At the HSE06 level, monoclinic Ag₂TeS₃ [Cc, #9] shows a computed least direct gap of 1.98 eV.
At the r²SCAN level, orthorhombic LaNi [Cmcm, #63] (element: Ni) shows a mean screening shift of Ni 2p3/2 of -0.11 eV.
According to r²SCAN, orthorhombic NaScO₂ [Fddd, #70] has a net magnetic moment of 0.00 μB per atom.
Experiment gives ZnTe (F-43m) a thermal conductivity of 0.18 W/(cm K) (300 K, lattice part). According to GGA-PBEsol, wurtzite ZnTe has a lowest optical phonon at the zone centre (negative if imaginary) of 44.23 cm⁻¹, a mean lattice thermal conductivity at 300 K of 16.89 W/(m K), a lattice thermal conductivity across the c axis at 300 K of 16.77 W/(m K) and a mean lattice thermal conductivity at 300 K with a single isotope of each element of 17.52 W/(m K).
At the GGA-PBE level, orthorhombic Cs₃SF [Pnma, #62] shows a density of 3.94 g/cm³, an energy above competing phases of 17 meV/atom and a cohesive energy of 2.92 eV/atom.
Measurements on CaCd2As2 (P-3m1) find a density of 5.74 g/cm³ (CaAl2Si2 type, X-ray density, X-ray diffraction) and a = 4.391, c = 7.184 Å (diffraction). At the GGA-PBEsol level, CaCd2As2 [P-3m1] shows a density of 5.846 g/cm³, a mean distance to the nearest neighbour of 2.762 Å, a lattice constant a of 4.380 Å, a lattice constant c of 7.091 Å and a mean distance from the Ca site to its 6 nearest neighbours of 3.026 Å.
At the vdW-DF3-opt2 level, Na2BeZnP2 [Ibam] shows a volume of 17.0 Å³ per atom.
According to r2SCAN+rVV10, tetragonal LiOH [P4/nmm, #129] has a computed excess of a free layer's least direct gap over its band gap of 0.00 eV, a depth of a free layer's highest filled level below the vacuum's of 5.44 eV, a step in the vacuum level across a free layer of 0.00 eV, a computed excess of a free layer's band gap over the crystal's of -0.20 eV and a net moment of a free layer of 0 μB per nm².
According to PBEsol, from the optical spectrum, Pd2Cu2Zn3Sn2 [R-3m] (wavelength: 800, thickness: 10) has a plasma energy of the free electrons of 6.56 eV.
At the DD-r2SCANH with spin-orbit coupling level, trigonal Na₂TlGe₃Cl₉ [P3c1, #158] shows an excess of the least direct gap over the band gap by DD-r2SCANH of 0.00 eV.
According to r2SCAN+rVV10, K6MnSe4 [P63mc] has a density of 2.84 g/cm³, an energy above competing phases of -18 meV/atom and a cohesive energy of 3.11 eV/atom.
At the r2SCAN, static, by perturbation theory level, monoclinic Tl₂BiF₇ [Cm, #8] shows a powder-averaged static d of 0.81 pm/V and a largest static d for like polarisations of 1.33 pm/V.